Simulation summary

Formula	Space group	System	Functional	Remark	Result	experimental value
trigonal RhCo₅Ni₄	P3m1	(0001)-plane biaxial strain: -2.25%, cell clamped out of plane	PBEsol	-	mean NN distance 2.412 Å; distance from nickel to the closest atom in its first coordination shell 2.409 Å; longest Ni–X distance (X = first-shell neighbor) 2.571 Å	-
tetragonal Ba₇Sb₃N₂	I4/mmm	-	PET-MAD-S 1.6 (machine-learned potential)	-	mean atomic volume 35 Å^3/atom	-
orthorhombic Bi(SH)S	Pnma	-	r2SCAN+rVV10 shifted to the HSE06 gap	-	a-axis refractive index at 589 nm 3.03; n (E ∥ b, λ = 589 nm) 3.51; n (E ∥ c, λ = 589 nm) 3.21	-
trigonal CaPdPt₂Si₂	P-3m1	-	r2SCAN	-	bulk modulus 117 GPa	-
triclinic Au₁₃Ga₂	P-1	-	r2SCAN	-	plasma frequency 5.30 eV; Fermi velocity vF (rms) 8.17 ×10⁵ m/s; ρ·λ 15.1 ×10⁻¹⁶ Ω m²; smallest intraband plasma frequency 4.65 eV; max. plasma freq. 5.69 eV; resistivity × MFP along the best axis 13.4 ×10⁻¹⁶ Ω m²	-
Co3Ga2	P4/mmm	-	LDA	doubtful	electronic density of states near the Fermi level (within about 0.2 eV) 0.946 states/eV per atom; spin polarization near the Fermi level -29.21 %	-
orthorhombic K₅H₄Cl	Immm	in the unit cell of Rb₅H₄Cl	SevenNet-0 (machine-learned potential)	-	lowest zone-center optical phonon frequency (negative if imaginary) -25.61 1/cm	-
tetragonal Rh₂VSi	I4/mmm	-	r2SCAN	-	density of electronic states at εF 0.61 per eV per atom	-
monoclinic CsCdInTe₃	C2/c	-	HSE06	-	mean atomic volume 42 Å^3/atom	volume = 39.58 Å³/atom (293 K, diffraction)
triclinic AgBSe₂	P-1	hole transport	r2SCAN + spin-orbit coupling	The undoped crystal's own electrons and holes change the coefficient by 10 μV/K or more up to 10¹⁸ per cm³ at 900 K, and the second set's often at heavier doping and lower temperature too. Those values hang on the gap, and on giving electrons and holes the same relaxation time. r2SCAN usually makes a gap too narrow. HSE06 gives these bands a gap of 1.67 eV	S at carrier concentration 1e+18 cm⁻³ and T = 600 K 623 μV/K; S at carrier concentration 1e+19 cm⁻³ and T = 600 K 426 μV/K; S at carrier concentration 1e+20 cm⁻³ and T = 600 K 237 μV/K; S at carrier concentration 1e+21 cm⁻³ and T = 600 K 87 μV/K	-
Ni3Ir	Pmmn	-	r2SCAN	-	density of electronic states at εF 1.08 per eV per atom	-
monoclinic Li₄PbNiO₆	C2	-	r2SCAN+U	-	E_hull 26 meV atom⁻¹; mass density 5.67 g/cm3; formation enthalpy with spin-orbit coupling -1.586 eV/atom	-
LaCaCu2Ga2	P-3m1	-	optB88-vdW	-	mean atomic volume 22 Å^3/atom	-
2H-tungsten diselenide	P6₃/mmc	(0001)-plane biaxial strain: +4.5%, cell clamped out of plane	GFN1-xTB (tight binding)	-	computed smallest valence-to-conduction band gap at the same k-point 1.409 eV	unstrained WSe2 (P63/mmc): smallest direct gap = 1.62 eV (spectroscopic ellipsometry)
orthorhombic ordered Cd₀.₂₅Zn₀.₇₅O	Pmn2₁	point defect Oᵢ, under the most favorable growth conditions for the defect	r2SCAN with HSE06 band edges	-	E_f(q = +1, EF = E_VBM) 2.70 eV; E_f(q = 0, EF = E_VBM) 2.52 eV; E_f(q = -1, EF = E_VBM) 4.76 eV; E_f(q = -2, EF = E_VBM) 6.82 eV	-
YRu2Si2	I4/mmm	-	r2SCAN	-	rigidity modulus 88 GPa; modulus of elasticity 223 GPa	-
tetragonal Pd₂US₄	I4₁/a	-	r2SCAN shifted to the HSE06 gap	-	static refractive index n(0) 3.29; ε∞ 10.8; refractive index at 589 nm 3.79; Δn (long-wavelength limit) 0.357; 589 nm birefringence 0.452; direct absorption onset at α = 1 μm⁻¹ 1.57 eV	-
C49-TiSi2 on GaP(110)	-	-	r2SCAN	-	energy per unit interface area 0.89 J m⁻²	-
monoclinic SrGaIrO₅	C2/c	-	r2SCAN	-	mean atomic volume 13 Å^3/atom	-
Rb2SnCl6	Fm-3m	holes	r2SCAN + spin-orbit coupling	-	S at carrier concentration 1e+18 cm⁻³ and T = 900 K 826 μV/K; S at carrier concentration 1e+19 cm⁻³ and T = 900 K 628 μV/K; S at carrier concentration 1e+20 cm⁻³ and T = 900 K 430 μV/K; S at carrier concentration 1e+21 cm⁻³ and T = 900 K 232 μV/K	-
Sr4Cu2O7	P21/c	Cl on O's site, site 4e at 0.31 0.73 0.19	r2SCAN with HSE06 band edges	further charges may be stable	(+1/0) level relative to the valence band maximum 1.43 eV; (+1/0) level's depth below the conduction band minimum 0.75 eV	-
monoclinic CuNbO₃	P2₁/c	point defect Cu_Nb	r2SCAN with HSE06 band edges	further charges may be stable	number of singly occupied orbitals in the -2 charge state 2; number of singly occupied orbitals in the -3 charge state 1; number of singly occupied orbitals in the -4 charge state 0.00	-
trigonal Yb₂O₂(CN₂)	P-3m1	at T = 300 K	r2SCAN	-	κ_lat 8.3 W/(m K); isotopically pure κph 8.4 W/(m K); κL at 100 nm grain size 5.9 W/(m K); lattice heat diffusivity 3.6 mm²/s; volumetric specific heat at constant volume 2.29 MJ/(m³ K); mode-heat-capacity-weighted average anharmonic linewidth as a percentage of frequency 1.9	-
AlB2	P6/mmm	-	PBEsol	-	mean atomic volume 8 Å^3/atom	-